Computed values

Formula; Symmetry; Functional; Melting point by a universal potential [K]; Heat of fusion by a universal potential [kJ/mol]; Change of volume on melting by a universal potential [%]; measured
Rh2Sb; #62; PET-MAD, by thermodynamic integration; 1554; 53.7; 6.9; melting point = 1440 °C (congruent, approximate)
Sc3Au; #62; PET-MAD, by thermodynamic integration; 1191; 46.0; 2.6; -
NiZnAs; #216; PET-OMat, by thermodynamic integration; 727; 39.9; 2.9; -
ZrFeAl; #38; PET-OMat, by thermodynamic integration; 1310; 57.9; 4.2; -
La2Ir2In; #15; PET-MAD, by thermodynamic integration; 1225; 83.0; 5.1; -
Sc6Ni8Ir8Si7; #225; PET-OMat, by thermodynamic integration; 1076; 371; 3.7; -
Ho3Cu3AlSi2; Cmc21; PET-OMat, by thermodynamic integration; 1293; 189.0; 4.5; -
LaIrGe3; #107; PET-MAD, by thermodynamic integration; 1624; 155.0; 9.2; -
Ni2BeSi; Fm-3m; PET-OMat, by thermodynamic integration; 1498; 88.8; 6.9; -
Ca3NiSi6; #164; PET-OMat, by thermodynamic integration; 1108; 205; 1.3; -
MoRu7; P-6m2; PET-MAD, by thermodynamic integration; 2152; 274.4; 5.8; -
L21 ScPd2Al; -; PET-MAD, by thermodynamic integration; 1585; 84.4; 6.4; -
Mn5Si3-type Ti5Si3; -; PET-MAD, by thermodynamic integration; 2566; 320.0; 5.0; melting point = 2403 K
Y4AuGa12; #229; PET-MAD, by thermodynamic integration; 1066; 265; 7.6; -
Zr5Ru19P12; #189; PET-MAD, by thermodynamic integration; 2112; 1357; 6.4; -
Ta3CoB5; #189; PET-OMat, by thermodynamic integration; 2066; 261.9; 6.1; -